DFT results

Calculations on α-PbO2-type germanium dioxide with r²SCAN yield a lowest zone-centre optic mode frequency (negative when imaginary) of 199.2 cm^-1, a ⟨ε<sub>∞</sub>⟩ of 4.105 and a zero-frequency electronic refractive index (directional average) of 2.026. Experiment gives GeO2 (P42/mnm) an electronic permittivity of 4.4 (along c). Experiment gives GeO2 (amorphous) a refractive index of 1.608 (at 589 nm, 293 K).
Calculations on Ag<sub>4</sub>BiF<sub>10</sub> (space group I4/m, No. 87) with r²SCAN yield a theoretical energy gap for the semiconducting spin direction of 4.17 eV.
With r2SCAN+rVV10, we obtain for C<sub>16</sub>H<sub>14</sub>F<sub>2</sub>O<sub>3</sub>S (space group P1, No. 1) a heat of formation of -0.22 eV atom⁻¹.
With r2SCAN+rVV10 with HSE06 band edges, we obtain for Ta on the Ge site in ordered GeSe<sub>0.75</sub>S<sub>0.25</sub> (space group P-1, No. 2) (site 2i at 0.24 0.62 0.62) a (2+/3+) charge transition level above the VBM of 0.01 eV, a (2+/3+) charge transition level below the CBM of 1.45 eV, a (1+/2+) charge transition level above the VBM of 0.37 eV, a (1+/2+) charge transition level below the CBM of 1.08 eV, a (0/1+) charge transition level above the VBM of 0.65 eV and a donor ionization energy (0/1+) of 0.80 eV.